Computed values

Pt2Ga2Sn (#164) was studied in DFT (PBEsol), where its calculated density equals 11.97 g cm⁻³, its nearest-neighbor distance averaged over all atoms equals 2.526 angstrom, its a-axis length equals 4.424 angstrom, its c equals 5.306 angstrom and its avg. NN distance at the Pt site (11 neighbors) equals 2.844 angstrom. TiMo4 (#166) was studied in r2SCAN meta-GGA, where its calculated density equals 9.19 g cm⁻³, its decomposition energy ΔE_d (compound minus competing phases) equals -13 meV per atom, its cohesive energy equals 5.58 eV/atom and its total density of states (TDOS) at E_F equals 0.46 per eV per atom. Within r2SCAN meta-GGA, Tl2Zr4N3 (#164) is found to have a calculated density of 9.30 g cm⁻³, a cohesive energy of 5.88 eV/atom and a total density of states (TDOS) at E_F of 0.432 per eV per atom. Within a learned potential, Si-Y-Mg-O glass (cation ratio Si:Y:Mg = 49:43:8) is found to have a mass density (ρ) of 3.728 g cm⁻³, an atom density of 74.778 atoms/nm³ and an average cation coordination number of 5.229. Within r²SCAN+U, LaVO3 (#74) is found to have a calculated density of 6.53 g cm⁻³. Within r2SCAN meta-GGA, Hf3N4 (#166) is found to have a calculated density of 10.39 g cm⁻³ and a cohesive energy of 7.27 eV/atom. In experiments on Hf3N4 (cubic (c-Hf3N4), I-43d), the density is 13.06 g/cm³. Within r²SCAN+rVV10, Si-Ca-O glass (cation ratio Si:Ca = 69:31) (remark: a learned potential made the glass) is found to have a mass density (ρ) of 2.52 g cm⁻³. sulvanite-type Cu3TaS4 was studied in DFT (PBEsol), where its calculated density equals 5.132 g cm⁻³, its nearest-neighbor distance averaged over all atoms equals 2.321 angstrom, its a-axis length equals 5.448 angstrom and its avg. NN distance at the Ta site (4 neighbors) equals 2.308 angstrom. Experiment gives it a = 5.514 Å (powder). Ge-Se-Te glass (27 at.% Se and 27 at.% Te, balance Ge) was studied in r²SCAN+rVV10 (remark: a learned potential made the glass), where its mass density (ρ) equals 5.124 g cm⁻³, its elastic modulus equals 26.447 GPa, its average coordination number Z equals 2.907, its average bond length equals 2.600 angstrom and its ΔE_form equals -0.036 eV/atom. amorphous Si82Zr18 oxynitride with 31% N was studied in r²SCAN+rVV10 (remark: a learned potential made the glass), where its mass density (ρ) equals 3.089 g cm⁻³, its elastic modulus equals 120 GPa, its average cation coordination number equals 4.34, its average bond length equals 1.777 angstrom and its ΔE_form equals -2.41 eV/atom. MgZnSi2As4 (#82) was studied in r2SCAN meta-GGA, where its calculated density equals 4.12 g cm⁻³, its decomposition energy ΔE_d (compound minus competing phases) equals 14 meV per atom and its cohesive energy equals 3.34 eV/atom. Within DFT (PBEsol), ScSi2 (#191) is found to have a calculated density of 3.397 g cm⁻³, a nearest-neighbor distance averaged over all atoms of 2.514 angstrom, an a-axis length of 4.004 angstrom, a c of 3.560 angstrom and an avg. NN distance at the Sc site (12 neighbors) of 2.918 angstrom. Experiment gives it a = 3.662, c = 3.879 Å (diffraction). Within r2SCAN meta-GGA, Sc6Zr2O (#164) is found to have a calculated density of 4.03 g cm⁻³, a decomposition energy ΔE_d (compound minus competing phases) of 35 meV per atom, a cohesive energy of 4.95 eV/atom and a total density of states (TDOS) at E_F of 0.83 per eV per atom. Y4Ni3Ge (#6) was studied in r2SCAN meta-GGA, where its calculated density equals 5.99 g cm⁻³, its decomposition energy ΔE_d (compound minus competing phases) equals 39 meV per atom, its cohesive energy equals 4.82 eV/atom and its total density of states (TDOS) at E_F equals 0.66 per eV per atom. Within r²SCAN+rVV10, AuGaTiS4 (P21/c) is found to have a calculated density of 4.77 g cm⁻³, a decomposition energy ΔE_d (compound minus competing phases) of 25 meV per atom, a cohesive energy of 4.37 eV/atom and a total density of states (TDOS) at E_F of 0.09 per eV per atom. body-centered tetragonal NbO2 (#88) was studied in r²SCAN+rVV10, where its calculated density equals 5.92 g cm⁻³, its decomposition energy ΔE_d (compound minus competing phases) equals -37 meV per atom and its cohesive energy equals 6.99 eV/atom. Measurements on NbO2 (I41/a) find a density of 5.9 g/cm³ (single crystal, 293 K) and a cohesive energy of 6.9272 eV per atom (tetragonal, 0 K). amorphous Ge32Sb13Ga6Se49 was studied in a learned potential, where its mass density (ρ) equals 4.871 g cm⁻³, its atom density equals 35.793 atoms/nm³ and its MCN equals 3.051. Sc4C3 (I-43d) was studied in r2SCAN meta-GGA, where its calculated density equals 3.84 g cm⁻³, its decomposition energy ΔE_d (compound minus competing phases) equals -46 meV per atom and its cohesive energy equals 6.21 eV/atom. orthorhombic perovskite BaZrS3 was studied in r²SCAN+rVV10, where its calculated density equals 4.34 g cm⁻³, its decomposition energy ΔE_d (compound minus competing phases) equals -32 meV per atom and its cohesive energy equals 5.65 eV/atom. LiGaSiSe4 (#82) was studied in r2SCAN meta-GGA, where its calculated density equals 4.014 g cm⁻³, its nearest-neighbor distance averaged over all atoms equals 2.343 angstrom, its a-axis length equals 5.960 angstrom, its c equals 9.800 angstrom and its avg. NN distance at the Li site (4 neighbors) equals 2.574 angstrom. Co2As (#62) was studied in r2SCAN meta-GGA, where its calculated density equals 8.81 g cm⁻³, its decomposition energy ΔE_d (compound minus competing phases) equals 126 meV per atom, its cohesive energy equals 4.12 eV/atom and its total density of states (TDOS) at E_F equals 0.32 per eV per atom. In the lab, Co2As (phase not stated) shows a density of 8.28 g/cm³. Within r2SCAN meta-GGA, Sr2PdPt3Sb4 (#115) is found to have a calculated density of 9.61 g cm⁻³. Ti4RuGe (#216) was studied in r2SCAN meta-GGA, where its calculated density equals 6.06 g cm⁻³, its decomposition energy ΔE_d (compound minus competing phases) equals 220 meV per atom, its cohesive energy equals 5.22 eV/atom and its total density of states (TDOS) at E_F equals 1.03 per eV per atom. Sn-Ga-Hf-O glass (cation ratio Sn:Ga:Hf = 51:30:19) was studied in r²SCAN+rVV10 (remark: a learned potential made the glass), where its mass density (ρ) equals 6.798 g cm⁻³, its elastic modulus equals 134.061 GPa, its average cation coordination number equals 5.604, its average bond length equals 2.033 angstrom and its ΔE_form equals -2.197 eV/atom.